We ran DD-r2SCANH with spin-orbit coupling on LaW2SbO9 [C2/c] and found that its computed electronic band gap is 6.12 eV. We ran r2SCAN on RhV (1 0 0) [P4/mmm] (a half-occupied layer of Rh termination above V) and found that its workfunction is 4.06 eV. We ran r2SCAN+U shifted to the HSE06 gap on RbMnMo2O8 [C2/m] and found that its photon energy at which the direct absorption coefficient reaches 1 μm⁻¹ is 4.18 eV, its computed onset–gap separation (E<sub>onset</sub> − E<sub>gap</sub>) is 0.82 eV, its photon energy at which the direct absorption coefficient reaches 10 μm⁻¹ is 4.46 eV, its direct optical absorption coefficient α at λ = 589 nm is 0.00 per μm and its theoretical maximum power conversion efficiency of a 0.5 μm thick solar cell from direct absorption is 0.2 %. When Bi<sub>2</sub>Ag<sub>2</sub>Ba [I4/mmm] is calculated with r2SCAN+rVV10, the imaginary dielectric function ε<sub>2</sub> (interband only) at 3 eV is 12 and the imaginary dielectric function ε<sub>2</sub> (interband only) at 5 eV is 6.8. When monoclinic barium bismuth oxide [C2/m] is calculated with HSE06, the computed minimum direct band gap is 2.033 eV. We ran HSE06 with spin–orbit coupling on conduction-band electrons in ordered MgTe<sub>0.5</sub>S<sub>0.5</sub> [R3m] and found that its maximum power factor divided by relaxation time at 900 K with a Seebeck coefficient magnitude of at least 100 μV/K is 10 ×10¹⁰ W/(m K² s). We ran LDA on SnIrZrLi [F-43m] and found that its mean atomic volume is 16.1 Å^3/atom. When Sn<sub>3</sub>AuTl<sub>2</sub>S<sub>8</sub> [R3m] is calculated with HSE06, the computed single-spin-channel band gap is 1.78 eV. We ran PBEsol on C15 Co<sub>2</sub>Zr and found that its formation energy per atom is -0.37 eV/atom. Experiment gives Co2Zr (Fd-3m) a formation enthalpy of -107 kJ/mol (298 K, direct synthesis calorimetry). When Fe<sub>2</sub>Cu<sub>2</sub>Ge<sub>4</sub>O<sub>13</sub> [P2<sub>1</sub>/m] is calculated with r2SCAN+U, the energy above hull (E<sub>hull</sub>) is 27 meV/atom and the calculated density is 4.88 g/cm3. When PdGeS<sub>2</sub>Se [C2/m] (-0.75% biaxial strain in the (010) plane) is calculated with HSE06, the computed minimum direct band gap is 2.224 eV. When calciotantite (Ta<sub>4</sub>CaO<sub>11</sub>) is calculated with revTPSS, the computed direct band gap is 3.77 eV. Experimentally, Ta4CaO11 (P6322) has a band gap of 4.5 eV (optical transmission). We ran r2SCAN on ordered FrAu<sub>3</sub>Se<sub>1.5</sub>S<sub>0.5</sub> [Cm] and found that its mean atomic volume is 32.0 Å^3/atom. When a hexagonal TaB<sub>2</sub>(0001)/orthorhombic ScAlN<sub>2</sub>(010) [wurtzite (10-10)] stack is calculated with r2SCAN+rVV10, the closest atomic contact across the interface is 2.15 angstrom and the interface dipole Δ is 3.07 eV. When Ba2CaAuO6 [Fm-3m] is calculated with r2SCAN, the barium electric field gradient (V<sub>zz</sub>) is 0.00 ×10²¹ V/m², the calcium electric field gradient (V<sub>zz</sub>) is 0.00 ×10²¹ V/m², the gold electric field gradient (V<sub>zz</sub>) is 0.00 ×10²¹ V/m², the oxygen electric field gradient (V<sub>zz</sub>) is 13.3 ×10²¹ V/m², the EFG asymmetry parameter η at the O site is 0.00 and the absolute value of eQV_zz/h at the oxygen nucleus is 8.24 MHz. When distrontium silicate (0 0 1) [Fddd] (2 O termination above Sr<sub>2</sub>Si, from the bulk band edges) is calculated with HSE06, the CBM depth below vacuum is 1.46 eV.